Q: What does PBEsol give for 3R-silver indium oxide?
A: The atomic volume is 14.6 Å³ per atom.
In experiments on it, the volume is 14.63 Å³/atom (diffraction).

Task: estimate the r2SCAN result for Ti2Zn2Sn in Cmmm.
Answer: atomic volume 16.5 Å³ per atom

Task: estimate the rev-vdW-DF2 result for TaNb5N6 in P-62m.
Answer: atomic volume 10.6 Å³ per atom

Task: estimate the r²SCAN+rVV10 result for SiSe3 in Cc.
Answer: atomic volume 27.4 Å³ per atom

Task: estimate the HISS result for Ca2IrGaN in P4/mmm.
Answer: atomic volume 19.0 Å³ per atom

Q: What does r2SCAN give for MnGeO in Pmn21?
A: The atomic volume is 13.7 Å³ per atom.

Task: estimate the r2SCAN result for stillwellite-type lead borophosphate (+1.2% biaxial strain parallel to (10-10)).
Answer: atomic volume 12.1 Å³ per atom
Experimentally, unstrained PbBPO5 (P3121) has a volume of 11.55 Å³/atom (diffraction).

Q: What does PET-MAD-S 1.6 (machine-learned potential) give for CaRuRhAs2 in I-4m2?
A: The atomic volume is 18.5 Å³ per atom.

Q: What does r2SCAN give for Au2ZnSiTe4 in I-42m?
A: The atomic volume is 29.4 Å³ per atom.

Q: What does HSE06 give for Cu3Al2GaS6 in C2/m?
A: The atomic volume is 18.9 Å³ per atom.

Q: What does r2SCAN give for Na4Y3US8 in R-3m?
A: The atomic volume is 23.1 Å³ per atom.

Q: What does r2SCAN give for CoBe12 in I4/mmm?
A: The atomic volume is 8.0 Å³ per atom.

Q: What does MACE-MPA-0 (machine-learned potential) give for Ni4CuIn in F-43m?
A: The atomic volume is 12.7 Å³ per atom.

Task: estimate the PBEsol result for Rb2NbSeCl5 in I4mm (at 2 GPa).
Answer: atomic volume 25.5 Å³ per atom

Q: What does GFN1-xTB (tight binding) give for Si2C3 in Imm2 (at 3 GPa)?
A: The atomic volume is 10.2 Å³ per atom.

Task: estimate the r²SCAN+rVV10 result for C19H14Au2Cl2NP in P-1.
Answer: atomic volume 11.9 Å³ per atom